Computed values

r2SCAN+U run on Rb₂KNpCl₆ (P2₁/c) finished: average volume per atom = 34.2 Å^3/atom
r2SCAN meta-GGA run on Mg2Co3Sn (P63/mmc) finished: magnitude of the Co spin magnetic moment with spin-orbit coupling = 1.70 μ_B, total spin moment (SOC included) = 4.53 μB per formula unit
PBE0 run on In₃Al₂P₃As₂ (R3m), P = 3 GPa finished: calculated Eg (direct) = 2.331 eV
r2SCAN meta-GGA run on MoN₂ (P6̄m2) (remark: signs depend on the cell's orientation) finished: e22 component of the piezoelectric stress tensor = -0.91 C m⁻²
r2SCAN meta-GGA run on NaGaO₂ (Pna2₁) (remark: without LO-TO splitting) finished: highest-frequency Γ mode without LO–TO splitting = 754 cm^-1
r2SCAN meta-GGA run on Ba₇CaIr₂O₁₂ (R32) finished: shear modulus μ = 42.6 GPa, tensile modulus = 111 GPa, transverse contraction ratio = 0.31, density ρ = 7.07 g/cc, bulk modulus B = 95.7 GPa, elastic anisotropy (universal index) = 0.19
HSE06 hybrid DFT run on Ce₃(BO₃)S₃ (P1̄) finished: calculated minimum direct band gap = 2.15 eV
r2SCAN+rVV10 run on KTlPb₂Cl₆ (R3) finished: energy above hull (E_hull) = 56 meV per atom, E_coh = 3.27 eV/atom, density ρ = 4.51 g/cc, formation energy with SOC = -1.457 eV/atom
HSE06 hybrid DFT run on Mn₅CrO₁₂ (C2/m) finished: magnitude of the largest Mn magnetic moment within atomic spheres = 2.71 μ_B, magnitude of the largest Cr magnetic moment within atomic spheres = 1.75 μ_B
r2SCAN+rVV10 run on monolayer PbI2 on Sb(01-12) finished: unrelaxed work of separation W_sep = 0.226 J/m², interlayer distance = 3.611 Å, work function Φ of the contact = 4.184 eV, change in E_vac after adding the 2D layer = -0.059 eV
AFQMC on the volume (with the RPA's size correction) run on alpha-AgGaO2 (R-3m) finished: B_AFQMC = 153.7 GPa, AFQMC equilibrium volume = 12.06 Å^3/atom, volume correction ΔV/V from AFQMC = 1.9 % [measured: bulk modulus 169 GPa (3-layer polytype, powder, synchrotron XRD to 9.7 GPa); AgGaO2 (Pna21): volume 13.59 Å³/atom (293 K, diffraction)]
r2SCAN meta-GGA run on La(CN₂)F (Cmcm) finished: energy above hull (E_hull) = 0.0 meV per atom, E_coh = 6.30 eV/atom, density ρ = 4.95 g/cc
r2SCAN+rVV10 run on Pd (111)/Mg₃Sb₂ (101̄1) junction finished: minimum distance across the interface d_min = 2.54 Å, potential step due to the interface dipole = 2.09 eV
r2SCAN meta-GGA run on Li2Tl (Cmcm) finished: average Bader volume per Li atom = 4.1 Å³, average Bader volume per Tl atom = 48.6 Å³
r2SCAN+U run on CrTi(PO₄)₂ (P1) finished: avg. Bader charge (Cr) = 1.73 e, avg. Bader charge (Ti) = 2.38 e, avg. Bader charge (P) = 3.91 e, avg. Bader charge (O) = -1.49 e
r2SCAN+rVV10 run on RbGdSeS (R3m) finished: energy offset ΔE to the next same-spin valence band = 0.01 eV